Computed values

r2SCAN meta-GGA predicts that the 119Sn Mössbauer spectrum of B2Co5Mg2Sn (P4/mbm) has a Sn isomer shift δ (vs. CaSnO3 or SnO2) of 1.38 mm/s, a Sn Mössbauer ΔE_Q of -0.96 mm/s and an electric field gradient (EFG) V_zz at tin nuclei of 11.6 ×10²¹ V/m².
r2SCAN meta-GGA gives La2O6PdZn (P2_1/c) a volume of 12 A^3/atom.
r2SCAN meta-GGA predicts that Tm(SeO3)Cl (Pnma) (at 600 K) has a median group speed of heat-carrying modes in the direction of poorest heat conduction of 1.4 km/s and a median phonon lifetime (heat-carrying modes, minimum-κ direction) of 3.3 ps.
revTPSS gives TeTi (P-6m2) a volume of 21 A^3/atom. Measurements on TeTi (P63/mmc) find a volume of 20.34 Å³/atom (diffraction).
DD-RSH-CAM predicts that the Cl_O defect in B10H4K4O19 (C2/c) (site (0.02, 0.21, 0.63), multiplicity 8, Wyckoff letter f) has a trap level E_t − E_v (-/+) of 7.16 eV and a trap depth E_c − E_t (-/+) of 2.85 eV.
r2SCAN meta-GGA gives CuAgAu6 (P4/mmm) a R at λ = 450 nm of 44 %, a R at λ = 550 nm of 58 %, a R at λ = 633 nm of 84 % and a R at λ = 650 nm of 88 %.
r²SCAN+rVV10 gives NiSc2Tc (Fm-3m) a magnetic moment of 0.0 μ_B/atom.
DFT (PBEsol) predicts that pyrite-type GeN2 (Pa-3) has a computed min. direct gap of 2.882 eV.
r²SCAN+rVV10 gives the TeO2/In2Se3-oct vdW heterojunction an interlayer binding energy per unit area of 13.5 meV/Å², a vertical distance between the layers of 3.15 angstrom and an interlayer dipole step of -0.0461 eV.
r²SCAN+U gives F2FeH3K2O8P2 (P2_1) a formation energy relative to the convex hull of 0.0 meV atom⁻¹ and a density of 2.81 g/cm3.
DFT (PBEsol) gives Sc2Cu2Ga (P4/mbm) (remark: doubtful: the k-mesh, or the interpolation on it, may be too coarse) a density of states N(E) averaged over approximately E_F ± 0.2 eV of 0.727 states/eV per atom.
r²SCAN+rVV10 gives the (103) surface of K4Ru2OCl10 (I4/mmm) (ending in half a plane of KO over 2 Cl) a directionally averaged tensile surface stress of 0.2 N/m.
r²SCAN+rVV10 gives Ba2InS5Ti (Cmc2_1) (temp. 600 K) an intragranular κ_lat along the a axis (grain size 100 nm) of 1.0 W/m-K, a lattice thermal conductivity along the b axis within a single 100 nm grain of 0.53 W/m-K and a single-grain lattice thermal conductivity κ_l (c axis, 100 nm grain) of 0.61 W/m-K.
r²SCAN+rVV10 gives Pnma Sb2S3(100) on Fd-3m La2Hf2O7(110) a separation work of 0.63 J m-2, a minimum distance across the interface d_min of 2.17 angstrom and a dipole potential step across the interface of 1.00 eV.
r²SCAN+rVV10 predicts that AuTe2Y (R3m) (temp. 300 K) has an a-axis lattice thermal conductivity of 1.2 W/m-K, a κ_ph ∥ b of 1.2 W/m-K and a phonon thermal conductivity parallel to c of 0.46 W/m-K.
a dielectric-dependent hybrid + spin-orbit coupling predicts that β-Al0.25Ga1.75O3/β-Al0.25In0.25Ga1.5O3 on β-Al0.25Ga1.75O3(001) (remark: this method failed a lab check: barrier for holes) has a valence band step from β-Al0.25In0.25Ga1.5O3 to β-Al0.25Ga1.75O3 of 0.001 eV.